{"compound": "zirconium manganese ruthenium silicide Zr2MnRu5Si2", "space_group": "P4/mbm", "method": "DFT (r2SCAN)", "distance to the convex hull [meV atom⁻¹]": 52, "cohesive energy [eV per atom]": 6.19, "DOS at EF [per eV per atom]": 0.37, "γ_band [mJ/(mol K²)]": 8.8, "volumetric mass density [g/cm3]": 8.79}
{"compound": "manganese nickel silicide MnNiSi", "space_group": "P21/m", "method": "DFT (r2SCAN)", "distance to the convex hull [meV atom⁻¹]": 0.0, "cohesive energy [eV per atom]": 4.71, "DOS at EF [per eV per atom]": 0.25, "γ_band [mJ/(mol K²)]": 1.80, "volumetric mass density [g/cm3]": 6.51}
{"compound": "zirconium arsenide Zr2As", "space_group": "Pnma", "method": "DFT (r2SCAN)", "distance to the convex hull [meV atom⁻¹]": 11, "cohesive energy [eV per atom]": 5.79, "DOS at EF [per eV per atom]": 0.72, "γ_band [mJ/(mol K²)]": 5.07, "volumetric mass density [g/cm3]": 7.15}
{"compound": "yttrium cobalt iridium silicide YCoIrSi2", "space_group": "I-4m2", "method": "DFT (r2SCAN)", "distance to the convex hull [meV atom⁻¹]": 0.0, "cohesive energy [eV per atom]": 6.03, "DOS at EF [per eV per atom]": 0.37, "γ_band [mJ/(mol K²)]": 4.35, "volumetric mass density [g/cm3]": 8.49, "E_form (SOC) [eV per atom]": -0.964}
{"compound": "intermetallic Fe3Sn4", "space_group": "C2/m", "system": "at 3 GPa", "method": "PBEsol+DMFT", "coefficient of the T-linear term in the electronic heat capacity [mJ/(mol K²)]": 88.76}
{"compound": "Ag2CO3", "space_group": "P21/m", "system": "at 12 GPa", "method": "DFT-PBEsol", "minimum optical phonon frequency ω_min at the Γ point (imaginary modes negative) [cm^-1]": 25.27, "direction-averaged CLTE at room temperature [ppm/°C]": 9.188, "Grüneisen parameter at room temperature": 1.273, "CP(T = 300 K) [J/(mol K)]": 105.84, "third-law entropy at 298.15 K [J/(mol K)]": 141.18, "expt.": "Ag2CO3 (P21/m) at ambient pressure: heat capacity = 26.8 cal/(mol K) (298 K), standard entropy = 167 J/(mol K) (298.15 K, evaluated compilation)"}
{"compound": "platinum iridium selenide PtIrSe4", "space_group": "P2/m", "method": "r2SCAN+rVV10", "distance to the convex hull [meV atom⁻¹]": 20, "cohesive energy [eV per atom]": 4.50, "DOS at EF [per eV per atom]": 0.25, "γ_band [mJ/(mol K²)]": 3.60, "volumetric mass density [g/cm3]": 9.68, "E_form (SOC) [eV per atom]": -0.407}
{"compound": "intermetallic LaAu2Zn2", "space_group": "P4/nmm", "method": "DFT (r2SCAN)", "distance to the convex hull [meV atom⁻¹]": 13, "cohesive energy [eV per atom]": 3.35, "DOS at EF [per eV per atom]": 0.69, "γ_band [mJ/(mol K²)]": 8.20, "volumetric mass density [g/cm3]": 10.65, "E_form (SOC) [eV per atom]": -0.630}
{"compound": "intermetallic Pd2PtAu8", "space_group": "C2/m", "method": "DFT (r2SCAN)", "distance to the convex hull [meV atom⁻¹]": 18, "cohesive energy [eV per atom]": 3.80, "DOS at EF [per eV per atom]": 0.28, "γ_band [mJ/(mol K²)]": 7.4, "volumetric mass density [g/cm3]": 17.84, "E_form (SOC) [eV per atom]": -0.055}
{"compound": "lanthanum rhodium platinum germanide La2Rh3PtGe4", "space_group": "P-4m2", "method": "DFT (r2SCAN)", "distance to the convex hull [meV atom⁻¹]": 52, "cohesive energy [eV per atom]": 5.48, "DOS at EF [per eV per atom]": 0.54, "γ_band [mJ/(mol K²)]": 12.7, "volumetric mass density [g/cm3]": 9.49, "E_form (SOC) [eV per atom]": -0.942}
{"compound": "Ti4Si2CN", "space_group": "P-3m1", "method": "PBEsol+DMFT", "coefficient of the T-linear term in the electronic heat capacity [mJ/(mol K²)]": 8.192}
{"compound": "palladium platinum phosphide Pd2Pt5P2", "space_group": "P-1", "method": "DFT (r2SCAN)", "distance to the convex hull [meV atom⁻¹]": 84, "cohesive energy [eV per atom]": 5.12, "DOS at EF [per eV per atom]": 0.48, "γ_band [mJ/(mol K²)]": 10.17, "volumetric mass density [g/cm3]": 15.15, "E_form (SOC) [eV per atom]": -0.271}